Computed values

formula	space group	system	functional	least direct gap by G0W0 from HSE06 [eV]	excess of the least direct gap over the band gap by G0W0 from HSE06 [eV]	experiment
cesium barium telluride (Cs₂Ba₂Te₃)	I4/mmm	-	G₀W₀@HSE06	2.77	0.00	-
BaPtI4	I4/mcm	start: HSE06	G₀W₀@HSE06	2.92	0.05	-
cubic barium metastannate	-	-	G₀W₀@HSE06	3.84	0.44	smallest direct gap 3.57 eV (cubic perovskite, single crystal, 300 K, STEM-EELS)